| Compound | Space group | experimental value | Functional | Remark | Result |
|---|---|---|---|---|---|
| Na8SnP4 | Fd-3m | - | r2SCAN | - | Na-projected mean phonon frequency 149 cm-1; Sn-projected mean phonon frequency 136 cm-1; P-projected mean phonon frequency 202 cm-1 |
| Y3BO6 | Cmc21 | - | r2SCAN | signs depend on the cell's orientation | piezoelectric constant e15 0.03 C m⁻²; piezoelectric constant e24 -0.58 C m⁻²; piezoelectric constant e31 -0.55 C m⁻²; piezoelectric constant e32 -0.95 C m⁻²; piezoelectric constant e33 -0.50 C m⁻² |
| wurtz-stannite Cu2MgSiSe4 | - | - | r²SCAN+rVV10 | - | r2SCAN phonon thermal conductivity in the a direction at 300 K from Boltzmann transport theory 3.72 W/(m K); κL along b at 300 K (r2SCAN, phonon BTE) 2.98 W/(m K); lattice thermal conductivity along the c axis at 300 K (BTE, r2SCAN) 3.68 W/(m K); Λ50 at 300 K (phonon BTE, r2SCAN) 123.0 nm; κL (avg., isotopically pure, 300 K, r2SCAN-BTE) 3.51 W/(m K); Γ_4ph/Γ_total of heat-carrying phonons at 300 K (r2SCAN, BTE) 14.1 % |
| Mg2ScSbO6 | R3 | - | a fit to the RPA's screening (on r²SCAN's bands) | - | screening wavenumber 1.44 Å⁻¹ |
| Cd3MnTe4 | Pmm2 | - | Boltzmann equation in r²SCAN | - | wave-like tunneling fraction of the lattice thermal conductivity at 300 K from the Boltzmann transport equation with r2SCAN 1.47 %; mean ratio of phonon line width to phonon frequency at 300 K (DFT-BTE, r2SCAN) 2.02 % |
| TiPd2In | P4/mmm | - | HSE06 | - | computed electronic band gap 0.00 eV |
| RaVS3 | Cmc2_1 | - | r2SCAN | - | TD-DFT optical penetration depth δp at λ = 30.4 nm 110.1 nm; TD-DFT optical penetration depth δp at λ = 58.4 nm 8.5 nm; reflectivity at 30.4 nm (TDDFT) 0.19 %; reflectivity at 58.4 nm (TDDFT) 23.8 % |
| zinc-blende InP | F-43m | electron mass 0.079 m_e | r²SCAN+rVV10 | - | me* 0.09 mₑ |
| vacancy-ordered double perovskite Cs2TiBr6 | - | - | LDA | - | relative permittivity εr (electronic contribution, averaged over directions) 3.979; mean long-wavelength refractive index 1.995; optical anisotropy Δn (ne − no) 0.000 |
| InSb2Te4 | Cmcm | - | r²SCAN+rVV10 | - | plasma energy ħω_p 2.70 eV; rms band velocity at the Fermi level 4.94 ×10⁵ m/s; ρλ 36.1 ×10⁻¹⁶ Ω m²; ωp,min 1.80 eV; largest principal value of ωp 3.47 eV; ρλ product along the best axis 24.6 ×10⁻¹⁶ Ω m² |
| In2Ta2NbS6 | R32 | - | r2SCAN | - | plasma energy ħω_p 2.11 eV; rms band velocity at the Fermi level 3.93 ×10⁵ m/s; ρλ 44.1 ×10⁻¹⁶ Ω m²; ωp,min 0.48 eV; largest principal value of ωp 2.56 eV; ρλ product along the best axis 30.0 ×10⁻¹⁶ Ω m² |
| Nb2Te6I | P2_1/c | - | r²SCAN+rVV10 | - | nearest-neighbour Nb–Te distance 2.73 Å; dNN(Te–Te) 2.77 Å; nearest-neighbour Nb–I distance 2.88 Å |